At the SevenNet-l3i5 (machine-learned potential) level, TaNbC in P3m1, trigonal shows a lowest zone-center optical phonon frequency (negative if imaginary) of 148.4 cm-1.
At the LDA level, a sheet of HfSSe in P3m1, trigonal (N = 2 layers) shows a cleaving energy of 0.31 J/m^2.
At the PBE level, LiAgGa2S4 in I-4, tetragonal shows a formation energy per atom of -0.78 eV/atom.
According to r2SCAN, MoCo2ZnAl4 in I4/mmm has a shear modulus G of 118.7 GPa and a Young's modulus E of 288 GPa.
According to r2SCAN, lithium orthoplumbate in Cmcm, orthorhombic has a ρ of 5.08 g/cc, an E_compound − E_competing phases of -13 meV/atom and an E_coh of 4.02 eV/atom. In experiments on it, the density is 4.98 g/cm³ (orthorhombic).
According to PBEsol, BaPbZr2O6 in I4mm, tetragonal (remark: doubtful) has a harmonic mean of the directional hole effective masses of 1.088 m₀.
According to PBE, thallium tungstate in Fdd2, orthorhombic has an average volume per atom of 22.6 Å³/atom.
According to r2SCAN, CoMnO3(OH) in P21, monoclinic has a shear modulus G of 146 GPa and a Young's modulus E of 357 GPa.
At the r2SCAN level, K5Co2S6 in Cm shows a formation energy per atom of -0.98 eV/atom.
At the PBEsol level, Sc6InSnC2 in Fm-3m, cubic shows a longitudinal sound velocity v_l (polycrystalline) of 6.835 km/s, a transverse sound velocity v_t of the polycrystalline aggregate of 4.280 km/s and an elastic Debye temperature θ_D of 534.0 K.
At the PBE0 level, cesium hexafluorotitanate in Fm-3m, cubic shows an average volume per atom of 21.5 Å³/atom. In experiments on Cs2TiF6 (P-3m1), the volume is 18.59 Å³/atom (295 K, diffraction).
At the r2SCAN level, spinel zinc ferrite shows a bulk modulus of 183 GPa. In the lab, it shows a bulk modulus of 180 GPa (spinel, 298 K, isothermal, second-order Birch-Murnaghan fit, high-pressure X-ray diffraction).
At the PBEsol+DMFT at 600 K level, spinel CoCr2O4 in Fd-3m shows a magnetic-ion contribution to the states at the poorer edge of the DMFT gap (0 if there is no gap or a wide band sets it) of 38 % and a mean long-time local moment on cobalt in dynamical mean-field theory of 2.9 μ_B.
According to r2SCAN, ordered LuCuSe0.5S1.5 in P3m1, trigonal has a formation energy per atom of -1.50 eV/atom.
At the PBE level, Cs2LiPt3Ga4 in I4/mmm, tetragonal shows a ρ of 6.32 g/cc, an E_compound − E_competing phases of 16 meV/atom, an E_coh of 3.50 eV/atom and a density of states at the Fermi level of 0.36 per eV per atom.
At the WC level, lithium zinc nitride in F-43m, cubic shows a calculated E_g (direct) of 0.682 eV. When LiZnN (F-43m) is measured, the band gap is 1.91 eV (at an unstated temperature).
According to the learned potential PET-OMATPES, at its own relaxed structure and not DFT's, Mg3V4O11 in Fmm2, orthorhombic has a MLIP-relaxed volume of 13.17 Å³/atom, an E_f (MLIP energies, MLIP-relaxed geometries) of -2.685 eV/atom and a MLIP energy above competing phases (MLIP-relaxed structures) of 64 meV/atom.
According to r2SCAN, ZnTaF7 in Imma, orthorhombic has a ρ of 4.27 g/cc, an E_compound − E_competing phases of 33 meV/atom and an E_coh of 4.90 eV/atom.
According to PBEsol, rock salt hafnium nitride in Fm-3m, cubic has a DOS within ~0.2 eV of E_F of 0.298 states/eV per atom, a mean Fermi speed of 11.06 10⁵ m/s, a polycrystalline shear modulus in the Voigt-Reuss-Hill approximation of 172.6 GPa, a Young's modulus (Voigt–Reuss–Hill average) of 433.0 GPa, a C11 of 656.1 GPa and a C12 of 112.3 GPa. Experimentally, HfN (Fm-3m) has a shear modulus of 202 GPa (cubic), a Young's modulus of 411 GPa (rock salt), a C11 of 679 GPa (rock salt) and a C12 of 119 GPa (295 K, neutron scattering).
At the PBE+D3(BJ) level, Al substituting for Pt (next to 6 Se) in PtSSe in P3m1 (1 in 8) shows a cell parameter a of 3.625 angstrom, a unit cell dimension c of 10.25 angstrom, a mean dopant–neighbour distance over the 6 closest atoms of 2.523 angstrom and a relative variation of the volume per atom of -1.391 %.
At the r²SCAN+rVV10 level, Tl2BeSe4 in I-42m, tetragonal shows a ρ of 6.63 g/cc, an E_compound − E_competing phases of 175 meV/atom and an E_coh of 3.08 eV/atom.
At the r²SCAN, of the electrons alone, at long wavelengths level, Ti(SCN)2S in P1 shows a Δn of 0.928 and a refractive index (RI) of 2.383.
At the r²SCAN+U level, KCo4(PO4)3 in Pnnm, orthorhombic shows a calculated E_gap of 3.20 eV.
According to r²SCAN+rVV10, 2H-tantalum diselenide has a ρ of 8.40 g/cc, an E_compound − E_competing phases of -69 meV/atom, an E_coh of 5.48 eV/atom and a density of states at the Fermi level of 0.45 per eV per atom. Experimentally, TaSe2 (P63/mmc) has a density of 8.66 g/cm³ (2H).
According to r2SCAN, ordered Sc0.75In0.25N(100) surface in I4/mmm, tetragonal (6.8 Å slab) has a surface energy γ of 1.23 J/m^2.
According to r2SCAN, NaCaTi2VSiO10 in P21 has a ρ of 3.46 g/cc and an E_coh of 6.21 eV/atom.
According to HSE06, IrTeCl in P3m1, trigonal has a calculated E_gap of 2.18 eV.
According to r2SCAN, titanium nitride has a minimum plasma frequency over polarization directions of 7.85 eV, a solar absorptivity of a planar surface of 23 %, a plasmonic FOM (−Re ε/Im ε) at 633 nm of 3.90, a reflectance R at λ = 633 nm of 86 %, a visible light transmittance of a film 10 nm thick of 72 % and a difference in %R between polarizations (λ = 633 nm) of 0 points.
At the PBE level, As2FeGaO6 in R3m (remark: not the ground state) shows a highest spin magnetic moment among all atomic sites of 3.670 μ_B.
At the PBEsol level, zinc oxide (+1% (0001) biaxial strain) shows a transverse sound velocity v_t of the polycrystalline aggregate of 2.662 km/s and an elastic Debye temperature θ_D of 391.3 K. As measured, unstrained ZnO (ZnO structure, P63mc) has a transverse speed of sound of 2.8 km/s (polycrystal). As measured, unstrained ZnO (wurtzite, P63mc) has a Debye temperature of 400 K (300 K).
At the r²SCAN+D4 level, SiHF3 in P21/c shows a formation energy per atom of -2.55 eV/atom.
According to GW (G0W0 from PBE), B4 magnesium selenide (at p = 1.5 GPa) has a calculated E_gap of 4.22 eV. Measurements on MgSe (zinc blende, F-43m) at ambient pressure find a band gap of 4.05 eV (300 K).